Formula	Space group	Method	Result	measured
CsFeSeS	C2/m	r2SCAN+rVV10	density ρ 4.20 g/cc; energy above the convex hull of competing phases -11 meV/atom; cohesive energy 3.92 eV/atom	-
GeSi3O8	P321	DFT (r2SCAN)	density ρ 2.453 g/cc; average nearest-neighbour interatomic distance 1.618 angstrom; a-axis lattice constant 5.053 angstrom; unit-cell parameter c 17.44 angstrom	-
Cd(OH)Br	P63mc	r2SCAN+rVV10	density ρ 5.43 g/cc; cohesive energy 3.16 eV/atom	-
HfScSi	Fmmm, No. 69	DFT-PBE	density ρ 7.20 g/cc; energy above the convex hull of competing phases 94 meV/atom; cohesive energy 5.65 eV/atom; electronic density of states at the Fermi level N(EF) 1.30 per eV per atom	-
NaSbSn	R3m, No. 160	DFT (r2SCAN)	density ρ 4.57 g/cc; cohesive energy 2.60 eV/atom	-
Heusler Au2HfIn	-	DFT-PBEsol	density ρ 15.28 g/cc; average nearest-neighbour interatomic distance 2.895 angstrom; a-axis lattice constant 6.685 angstrom; mean bond length between the Au site and its 8 nearest neighbours 2.895 angstrom	a = 6.514 Å (diffraction)
As4Ni2Rb	I4/mmm, No. 139	r2SCAN+rVV10	density ρ 5.72 g/cc; energy above the convex hull of competing phases 118 meV/atom; cohesive energy 3.55 eV/atom; electronic density of states at the Fermi level N(EF) 0.47 per eV per atom	-
LiNiO4V	Cmcm, No. 63	r2SCAN+U	density ρ 4.09 g/cc; energy above the convex hull of competing phases 16 meV/atom	LiNiO4V (spinel, Fd-3m): density = 4.328 g/cm³ (X-ray density)
Ba2H2NNa	R-3m, No. 166	r2SCAN+rVV10	density ρ 4.28 g/cc; energy above the convex hull of competing phases 52 meV/atom; cohesive energy 3.06 eV/atom	-
post-perovskite CaO3Pt	-	DFT (r2SCAN)	density ρ 8.24 g/cc; energy above the convex hull of competing phases -15 meV/atom; cohesive energy 5.03 eV/atom	-
NaSr4N2I3	R-3m	DFT (r2SCAN)	density ρ 4.65 g/cc; energy above the convex hull of competing phases 23 meV/atom; cohesive energy 3.48 eV/atom	-
HgMg2Zn3	P63/mmc, No. 194	DFT (r2SCAN)	density ρ 7.08 g/cc; cohesive energy 1.51 eV/atom; electronic density of states at the Fermi level N(EF) 0.244 per eV per atom	-
GeVZr	P4/nmm, No. 129	DFT (r2SCAN)	density ρ 7.00 g/cc; energy above the convex hull of competing phases -87 meV/atom; cohesive energy 5.50 eV/atom; electronic density of states at the Fermi level N(EF) 0.43 per eV per atom	-
BiSb	R-3m, No. 166	r2SCAN+rVV10	density ρ 8.27 g/cc; energy above the convex hull of competing phases 28 meV/atom; cohesive energy 2.66 eV/atom; electronic density of states at the Fermi level N(EF) 0.08 per eV per atom	density = 8.392 g/cm³ (284.15 K, specific gravity of Bi-Sb alloy)
RbS2Y	P4/nmm, No. 129	r2SCAN+rVV10	density ρ 3.68 g/cc; energy above the convex hull of competing phases 275 meV/atom; cohesive energy 4.74 eV/atom	-
Heusler Pd2SnY	-	DFT (r2SCAN)	density ρ 9.07 g/cc; energy above the convex hull of competing phases 27 meV/atom; cohesive energy 4.78 eV/atom; electronic density of states at the Fermi level N(EF) 0.46 per eV per atom	-
Cl6K3N	C2/m, No. 12	DFT (r2SCAN)	density ρ 1.89 g/cc; energy above the convex hull of competing phases 14 meV/atom; cohesive energy 2.89 eV/atom	-
BNi6Si2	P-62m, No. 189	DFT-PBE	density ρ 7.48 g/cc; energy above the convex hull of competing phases -15 meV/atom; cohesive energy 5.36 eV/atom; electronic density of states at the Fermi level N(EF) 0.46 per eV per atom	-
CrF6Li2	P42/mnm, No. 136	r2SCAN+U	density ρ 3.26 g/cc; energy above the convex hull of competing phases -51 meV/atom	-
LaMgZn2	Fm-3m	DFT-PBE	density ρ 5.46 g/cc; energy above the convex hull of competing phases -49 meV/atom; cohesive energy 2.32 eV/atom; electronic density of states at the Fermi level N(EF) 0.45 per eV per atom	-
inverse perovskite Ba3OPb	Pm-3m, No. 221	DFT-PBE	density ρ 6.28 g/cc; energy above the convex hull of competing phases -45 meV/atom; cohesive energy 3.73 eV/atom; electronic density of states at the Fermi level N(EF) 0.04 per eV per atom	-
TcV	Pm-3m, No. 221	DFT (r2SCAN)	density ρ 9.10 g/cc; cohesive energy 5.92 eV/atom; electronic density of states at the Fermi level N(EF) 0.317 per eV per atom	-
LiMnVO5	R3	r2SCAN+U	density ρ 3.40 g/cc	-
ordered Mg0.5Cd0.5Br2	R-3m, No. 166	optB86b-vdW	density ρ 4.53 g/cc; energy above the convex hull of competing phases 5 meV/atom	-
B4Be4LaTh	P4/mmm, No. 123	DFT (r2SCAN)	density ρ 6.30 g/cc; energy above the convex hull of competing phases 252 meV/atom; cohesive energy 5.13 eV/atom; electronic density of states at the Fermi level N(EF) 0.18 per eV per atom	-
CaO6S2	P21/c, No. 14	DFT (r2SCAN)	density ρ 2.27 g/cc; energy above the convex hull of competing phases 39 meV/atom; cohesive energy 4.70 eV/atom	-
A15 V3Sn	Pm-3n	DFT-PBEsol	density ρ 7.665 g/cc; average nearest-neighbour interatomic distance 2.522 angstrom; a-axis lattice constant 4.900 angstrom; mean bond length between the Sn site and its 12 nearest neighbours 2.739 angstrom	a = 4.96 Å (beta-W type, polycrystal, X-ray diffraction)
B2FeMo2	Immm, No. 71	DFT (r2SCAN)	density ρ 8.64 g/cc; energy above the convex hull of competing phases 41 meV/atom; cohesive energy 6.07 eV/atom; electronic density of states at the Fermi level N(EF) 0.40 per eV per atom	B2FeMo2 (P4/mbm): density = 8.441 g/cm³
NiSc2Si	P21/m, No. 11	DFT-PBE	density ρ 4.16 g/cc; energy above the convex hull of competing phases 33 meV/atom; cohesive energy 5.08 eV/atom; electronic density of states at the Fermi level N(EF) 0.30 per eV per atom	-
InPS4	I-4, No. 82	optB86b-vdW	density ρ 3.15 g/cc; energy above the convex hull of competing phases 1 meV/atom	density = 3.16 g/cm³ (tetragonal)
spinel N4Zr3	-	DFT-PBE	density ρ 5.70 g/cc; energy above the convex hull of competing phases 37 meV/atom; cohesive energy 7.17 eV/atom	N4Zr3 (phase not stated): density = 5.9 g/cm³
AgI6Nb	P-31c, No. 163	r2SCAN+rVV10	density ρ 5.70 g/cc; energy above the convex hull of competing phases 24 meV/atom; cohesive energy 2.77 eV/atom	-